Compound  Space group  System  Functional  Remark  Result  lab value
Cs2MoSe4  Pnma, orthorhombic  -  r2SCAN+rVV10  -  1D u_rms(Cs) at 298 K 0.167 Å; 1D u_rms(Mo) at 298 K 0.130 Å; 1D u_rms(Se) at 298 K 0.169 Å  -
RbLiY2O4  Cmcm  -  DFT-r2SCAN  -  energy above the convex hull 0.0 meV per atom; cohesion energy 5.81 eV atom⁻¹; calculated density 4.76 g/cm³  -
ZrTaSnS6  P3m1, trigonal  P = 2 GPa  r2SCAN+rVV10  -  DOS within ~0.2 eV of EF 0.271 states/eV per atom  -
Sn5(BF4)F9  P21/c, monoclinic  fluorine vacancy, Wyckoff position 4e at (0.12, 0.02, 0.5)  r2SCAN+rVV10 with HSE06 band edges  further charges may be stable  zero-phonon line for hole capture in charge state 0 3.03 eV; lattice reorganization energy λ (h⁺ capture, initial q = 0) 1.80 eV; average vibrational quantum for hole capture by a center of charge 0 28 meV; classical NMP hole-capture barrier (initial charge state 0) 0.21 eV; free-to-bound emission peak (radiative hole capture, initial q = 0) 1.23 eV; PL FWHM (300 K, hole capture, initial charge 0) 0.75 eV  -
YbPb  P4/mmm, tetragonal  -  DFT-r2SCAN  -  V/N 28.3 A^3/atom  volume = 28.72 Å³/atom (diffraction)
Ca4DyO(BO3)3  Cm, monoclinic  -  DFT-r2SCAN  -  average QTAIM atomic volume of Ca 11.8 Å^3; average QTAIM atomic volume of Dy 13.8 Å^3; average QTAIM atomic volume of B 1.6 Å^3; average QTAIM atomic volume of O 15.7 Å^3  -
VAgAl2  P4/mmm, tetragonal  -  DFT-r2SCAN  -  d ln M/d ln V 8.15; bulk modulus B 118 GPa  -
Zr2Ni2In  Cmmm  -  SevenNet-l3i5 (machine-learned potential)  without LO-TO splitting  top zone-centre optical mode 209 1/cm  -